DFT results

| formula | symmetry | experimental value | theory | result |
|---|---|---|---|---|
| C11H19ClNNbOSi | No. 2 | - | r2SCAN+rVV10 | hole mass (at 2° from b) 3.5 m_e; hole mass (at 6° from [10−1]) 14 m_e |
| NbAg3O4 | No. 31 | - | DFT-r2SCAN | hole mass (along a) 1.3 m_e; hole mass (along b) 4.1 m_e; hole mass (along c) 12 m_e |
| C22H22N4 | No. 2 | - | r2SCAN+rVV10 | hole mass (at 18° from the normal to the bc plane) 4.6 m_e; hole mass (at 20° from the normal to the ab plane) 9.5 m_e; hole mass (at 17° from b) 39 m_e |
| CdAs2 | No. 98 | hole mass 0.346 m_e (in the basal plane, cyclotron resonance), hole mass 0.094 m_e (along c, cyclotron resonance) | r2SCAN+rVV10 | hole mass (in the ab plane) 0.63 m_e; hole mass (along c) 0.27 m_e |